hexagonal CaAg$_{2}$Al$_{3}$ in P6/mmm, hexagonal; DFT-r2SCAN; net spin moment: 0.0 Bohr magnetons per atom
tetragonal CsIr$_{2}$P$_{2}$ in I4/mmm, tetragonal; DFT-r2SCAN; formation energy from the elements: -0.8 eV atom⁻¹
cubic potassium tantalate in Pm$\bar{3}$m, cubic, -1.2% isotropic strain within the (001) plane; DFT-r2SCAN (remark: doubtful); hole effective mass (harmonic mean over directions): 1.448 m_e
hexagonal ScMg$_{2}$ in P6$_{3}$/mmc, hexagonal; DFT-r2SCAN; formation energy from the elements: 0.0 eV atom⁻¹
orthorhombic Y$_{3}$Fe$_{4}$Ni$_{2}$Ge$_{3}$Si$_{3}$ in Imm2, orthorhombic, double counting: fixed, kelvin: 600; PBEsol+DMFT at 600 K with a fixed double counting, paramagnetic; DMFT gap in the paramagnetic phase: 0.0 eV; effective mass enhancement from dynamical mean-field theory: 1.6; Sommerfeld coefficient γ per formula unit from DMFT: 39.5 mJ/(mol K²); largest dynamically screened local magnetic moment along a single axis in the paramagnetic phase (DMFT): 0.8 μ_B; maximum DMFT instantaneous local moment √⟨m_z²⟩: 1.92 μ_B
orthorhombic Sn$_{9}$Si$_{3}$O$_{16}$ in C222, orthorhombic, H$_{i}^{×}$, cell size N$_{atoms}$ = 28; DFT-r2SCAN (remark: doubtful); total spin moment per cell: 0.500 μ_B; highest spin moment of any atom: 0.132 μ_B
anatase-type tin dioxide; DFT-HSE06; calculated electronic band gap: 3.5 eV; vs experiment: SnO2 (rutile, P42/mnm): band gap = 3.7 eV (0 K)
orthorhombic Li$_{3}$Hg in Pnma, orthorhombic; DFT-r2SCAN; ρ$_{calc}$: 4.62 g/cm3; energy above the lowest-energy combination of other phases: 63 meV per atom; E$_{coh}$ per atom: 1.52 eV atom⁻¹; total DOS at the Fermi energy: 0.32 per eV per atom
cubic Pt$_{7}$Zn in Fm$\bar{3}$m, cubic; DFT-r2SCAN; atomic volume: 15 Å³/atom
monoclinic InAl$_{3}$P$_{4}$ in Cm, monoclinic; DFT-PBE; static relative permittivity: 11
tetragonal Li$_{2}$BaSnS$_{4}$ in I$\bar{4}$2m, tetragonal; vdW-DF-cx; formation energy from the elements: -1.3 eV atom⁻¹
rhombohedral zinc ferrite in R$\bar{3}$m, rhombohedral; r2SCAN+U; atomic volume: 11 Å³/atom; vs experiment: ZnFe2O4 (Fd-3m): volume = 10.74 Å³/atom (diffraction)